Computed values

CrO₁₂P₃Ti₂ in C2/c was studied in r2SCAN+U (remark: has imaginary modes; may be too low, without LO-TO splitting), where its phonon cutoff frequency equals 1074 cm^-1.
O₄PSn₂ in C2 was studied in r2SCAN+rVV10, where its solar absorptivity of the opaque material equals 63 %, its hyperbolic bandwidth equals 3.29 eV and its mean interband ε″ (800–2500 nm) equals 0.00.
Within r2SCAN with HSE06 band edges, the F_O defect in anorthite (CAS2) in P-1 (2i, frac. coords. 0.01 0.07 0.33, growth conditions minimizing the defect's E_form) is found to have a formation energy (charge +1, Fermi level at VBM) of -2.91 eV, a formation energy (charge 0, Fermi level at VBM) of 2.64 eV and a formation energy (charge -1, Fermi level at VBM) of 6.58 eV.
MnSiO3 in R-3 (on the lattice of MnGeO3) was studied in GGA-PBEsol, where its lowest zone-center optical phonon frequency (negative if imaginary) equals 129.2 cm^-1.
Within r²SCAN, chalcopyrite BCuSe₂(110) in I-42d is found to have a surface energy per unit area of 0.28 J m⁻².
FeMgO₁₀Ti₄ in Amm2 (at T = 600 K) was studied in r2SCAN+U, where its cubic-to-harmonic force ratio in percent at classical thermal displacements equals 20, its 100 × τ_4ph⁻¹/τ_total⁻¹ for heat-carrying modes equals 13 and its coherences' conductivity κC as a percentage of total lattice thermal conductivity equals 26.
Pb₄S₂SeSn₂Te₃ in Cm was studied in GGA-PBEsol, where its energy of mixing ΔE_mix (reference states: Pb₂SnSTe₂ and Pb₂SnSSe₂, both in space group P3m1) equals 6.983 meV per atom.
Within r2SCAN + SOC, electrons in SrS₃ (strontium trisulfide) in P-42₁m is found to have a Seebeck coefficient at 900 K and a carrier concentration of 1e+18 cm⁻³ of -734 μV K⁻¹, a Seebeck coefficient at 900 K and a carrier concentration of 1e+19 cm⁻³ of -536 μV K⁻¹, a Seebeck coefficient at 900 K and a carrier concentration of 1e+20 cm⁻³ of -342 μV K⁻¹ and a Seebeck coefficient at 900 K and a carrier concentration of 1e+21 cm⁻³ of -164 μV K⁻¹.
Ba₂Ca₃SrTe₆ in C2/m was studied in r2SCAN + SOC, where its undoped Seebeck coefficient at 900 K equals -264 μV K⁻¹.
Within r²SCAN, Fe₃MnZr₂ in R-3m is found to have a reflectance at a wavelength of 450 nm of 55 %, a reflectance at a wavelength of 550 nm of 60 %, a reflectance at a wavelength of 633 nm of 60 % and a reflectance at a wavelength of 650 nm of 60 %.
Within r2SCAN+rVV10, Br₆ClNb₃Se in P3m1 is found to have a ⟨V_Bader⟩(Nb) of 14.0 Å3, a ⟨V_Bader⟩(Se) of 27.2 Å3, a ⟨V_Bader⟩(Br) of 30.6 Å3 and a ⟨V_Bader⟩(Cl) of 26.9 Å3.
Within r2SCAN+rVV10, BaN in C2/m (remark: without LO-TO splitting) is found to have a highest Γ-point phonon frequency of 1493 cm^-1.
Within HSE, NaLi2As in Fm-3m (on the lattice of NaLi2Sb) is found to have a theoretical band-gap energy of 1.36 eV.
Co₃Cr₂Ir₃ in Fmmm (+1.5% uniaxial deformation along [100]) was studied in SOGGA (remark: doubtful), where its total magnetic moment per atom equals 0.07 Bohr magnetons per atom.
Within r2SCAN shifted to the HSE06 gap, CsO₃YZn in Cmcm is found to have a refractive index along the a axis at 589 nm of 1.88, an index of refraction for b-polarized light (589 nm) of 1.80 and a nc(589 nm) of 1.87.
NASICON-type CuO₁₂P₃Ti₂ was studied in HSE, where its theoretical direct gap Eg^dir equals 2.13 eV and its theoretical SOC-corrected band gap equals 2.11 eV.
CuFNbO₃ in P-1 (at T = 300 K) was studied in r²SCAN, where its grain-interior phonon thermal conductivity parallel to a at 100 nm grain size equals 5.7 W/m·K, its intragrain lattice thermal conductivity along b for a grain size of 100 nm equals 3.8 W/m·K and its single-grain lattice thermal conductivity κl (c axis, 100 nm grain) equals 5.9 W/m·K.
GeS₂Sc₃ in Immm was studied in r²SCAN, where its Sc-projected mean phonon frequency equals 198 cm^-1, its Ge-projected mean phonon frequency equals 189 cm^-1 and its S-projected mean phonon frequency equals 251 cm^-1.
FeCoP6 in C2/m was studied in r²SCAN, where its ħω_p equals 0.73 eV, its √⟨v_F²⟩ equals 2.62 ×10⁵ m/s, its product of resistivity and mean free path equals 258 ×10⁻¹⁶ Ω m², its lowest plasma frequency ωp equals 0.62 eV, its highest plasma frequency ωp in any direction equals 0.88 eV and its product of bulk resistivity and mean free path (ρ0λ) along the optimal axis equals 190 ×10⁻¹⁶ Ω m².
The neutral In_Zn defect (5-fold site) in AgBa₂In₄Zn₃ in P-4m2 (vs. pure elements, 30 atoms/cell) was studied in HSE (remark: doubtful: it includes the strain energy of another functional's geometry), where its E_f equals -0.26 eV.
Within r²SCAN, Ce2WN4 in I4/mmm is found to have an electron occupation of the 2p subshell per nitrogen atom of 4.0 and an occupied N 2p band centre relative to EF of -3.52 eV.
Within r²SCAN, Al₃As₅B₂ in R3m (-2.4% isotropic strain within the (10-10) plane) is found to have a lowest zone-center optical phonon frequency (negative if imaginary) of 51.35 cm^-1.
The N_O defect in ScO₂ (scandium dioxide) in C2/m (lattice site 4i, frac. coords [0.4, 0, 0.55]) was studied in r2SCAN with HSE06 band edges (remark: further charges may be stable), where its zero-phonon transition energy for electron capture by the q = 0 defect equals 2.81 eV, its dFC (electron capture, initial charge state 0) equals 1.00 eV, its average phonon energy for electron capture in charge state 0 equals 85 meV, its lower-bound Huang-Rhys factor for capture of an electron by the defect with charge 0 equals 11.7, its classical ΔEb for nonradiative electron capture at charge 0 equals 0.83 eV and its emission peak energy for radiative electron capture in charge state 0 equals 1.82 eV.
Within r2SCAN+U, CoCuMg₁₄O₁₆ in Pmmm is found to have an average volume per atom of 9.3 Å³/atom.
Na2CoO3 in Cmc21 was studied in r²SCAN, where its bulk modulus B equals 56 GPa.
The V_La defect in Bi₄Cu₃La₃ in I-43d was studied in r2SCAN+rVV10 with HSE06 band edges, where its ε(0/-1) − Ev equals 0.06 eV, its Ec − ε(0/-1) equals 0.48 eV, its ε(-1/-2) − Ev equals 0.17 eV, its Ec − ε(-1/-2) equals 0.36 eV, its ε(-2/-3) − Ev equals 0.23 eV and its Ec − ε(-2/-3) equals 0.30 eV.
CoCr₃Li₃O₈ in R-3m was studied in r2SCAN+U, where its theoretical direct gap Eg^dir equals 1.03 eV.
Al₉Mn₃Sr in C2/m was studied in r²SCAN, where its Sr 4d projected DOS at the Fermi level (states/eV per Sr atom) equals 0.34, its Mn 3d projected DOS at the Fermi level (states/eV per Mn atom) equals 0.65 and its Al 3p projected DOS at the Fermi level (states/eV per Al atom) equals 0.20.
CdHg₄Se₄Te(1110) in I-4m2 (outermost layer CdHg4Se4Te, subsurface CdHg4Se4Te) was studied in r2SCAN+rVV10, where its surface energy per unit area equals 0.32 J m⁻².
Within HSE, F on O's site next to Li on Be's site in wurtzite BeO in P63mc is found to have a spin magnetic moment in the +1 charge state of 1 μ_B, a spin magnetic moment in the 0 charge state of 0 μ_B and a spin magnetic moment in the -2 charge state of 0 μ_B.
MoPt2 in Immm (+1.6% biaxial strain in the (100) plane) was studied in PET-OMat-S (machine-learned potential), where its average volume per atom equals 15.7 Å³/atom. Experimentally, unstrained MoPt2 (Immm) has a volume of 15.06 Å³/atom (diffraction).
Within r²SCAN, Cs2TeO4 in I4/mmm is found to have an average electron effective mass of 0.73 m0.